{"formula": "breithauptite (NiSb)", "case": "15 GPa", "lab value": "NiSb (P63/mmc) at ambient pressure: volume = 17.22 Å³/atom (diffraction)", "xc": "PET-OMat-S (machine-learned potential)", "volume [Å³/atom]": 15.8}
{"formula": "TaTi2C2Si", "sg": "P3m1, #156", "xc": "MACE-MPA-0 (machine-learned potential)", "lowest optical phonon at the zone centre (negative if imaginary) [cm⁻¹]": 63.70}
{"formula": "SrN2", "sg": "Pa-3", "xc": "GGA-PBE", "formation energy [eV/atom]": -0.32}
{"formula": "rock-salt PbSe", "sg": "Fm-3m", "case": "-2.4% biaxial strain in the (001) plane", "xc": "PET-MAD-S 1.6 (machine-learned potential)", "lowest optical phonon at the zone centre (negative if imaginary) [cm⁻¹]": 45.80}
{"formula": "cassiterite (SnO2)", "case": "1.5 GPa", "lab value": "SnO2 (P42/mnm) at ambient pressure: volume = 11.92 Å³/atom (diffraction)", "xc": "GGA-PBEsol", "volume [Å³/atom]": 12.1}
{"formula": "CsRbPdC2", "sg": "Pmn21", "xc": "HSE06 hybrid DFT", "calculated least direct gap [eV]": 2.49}
{"formula": "2H-SiC", "case": "5 GPa", "lab value": "SiC (P63mc) at ambient pressure: volume = 10.34 Å³/atom (diffraction)", "xc": "SCAN", "volume [Å³/atom]": 10.1}
{"formula": "Y2HfPt3", "sg": "Immm", "xc": "r2SCAN meta-GGA", "net magnetic moment [μB/atom]": 0.00}
{"formula": "L12 Pt3In", "sg": "Pm-3m", "xc": "r2SCAN meta-GGA", "phonon-limited resistivity at 300 K [μΩ cm]": 21.0}
{"formula": "AlCu", "sg": "P6_3/mmc, #194", "xc": "MACE-MPA-0 (machine-learned potential)", "elastic constant C44 [GPa]": 54.21, "Poisson's ratio (Hill average)": 0.307, "longitudinal speed of sound in a polycrystal [km/s]": 5.857, "transverse speed of sound in a polycrystal [km/s]": 3.090, "elastic Debye temperature [K]": 431.8}
{"formula": "Ti2W5Ru", "sg": "P4/mmm, #123", "xc": "r2SCAN meta-GGA", "density [g/cm³]": 14.90, "cohesive energy [eV/atom]": 7.18, "states at Fermi level [per eV per atom]": 0.35}
{"formula": "Li4Br3Cl", "sg": "I-42m, #121", "xc": "HSE06, on the structure from r2SCAN+rVV10, of the electrons alone, at long wavelengths", "birefringence in HSE06": 0.000, "refractive index in HSE06": 1.616}
{"formula": "AlBN2", "sg": "Pmc2_1, #26", "case": "(010) face, slab thickness = 20.1 Å", "xc": "GGA-PBEsol", "calculated smallest direct gap [eV]": 2.127}
{"formula": "CsSnS3", "sg": "P-1, #2", "xc": "r2SCAN+rVV10", "lowest optical vibration [cm⁻¹]": 46, "highest vibration at Γ, with the longitudinal shift [cm⁻¹]": 470, "frequency of Cs in step with its own copies [cm⁻¹]": 60}
{"formula": "TiVGe", "sg": "I4/mmm", "xc": "r2SCAN meta-GGA", "net magnetic moment [μB/atom]": 0.00}
{"formula": "KLi2(OH)3", "sg": "P2_1/m, #11", "xc": "HSE06 hybrid DFT", "calculated band gap [eV]": 6.62}